Calculated properties

We ran r²SCAN on CuFe₈Zr₃ [No. 160] and found that its magnetic moment is 1.28 μB/atom.
We ran r2SCAN+rVV10 on TaHfSc₂KN₅ [No. 194] and found that its magnetic moment is 0.00 μB/atom.
When NiCo₅Ir [No. 65] (biaxial ε∥ = +1%, (100) plane) is calculated with r²SCAN, the magnetic moment is 1.53 μB/atom.
We ran HSEsol on Ga₄PbS₄ [No. 205] and found that its magnetic moment is 0.00 μB/atom.
When unstrained AlCo2Nb (Fm-3m) is measured, the saturation moment per atom is 0.3375 μB. When Heusler AlCo₂Nb (+1.6% biaxial strain in (001), no Poisson relaxation) is calculated with HSE, the magnetic moment is 0.55 μB/atom.
When Fe3B4 [Immm] is calculated with r²SCAN, the magnetic moment is 0.00 μB/atom.
When SrCu2O4 [Fmmm] is calculated with r2SCAN+U, the magnetic moment is 0.00 μB/atom.
We ran SOGGA11 on β-Pu₂O₃ and found that its magnetic moment is 2.00 μB/atom.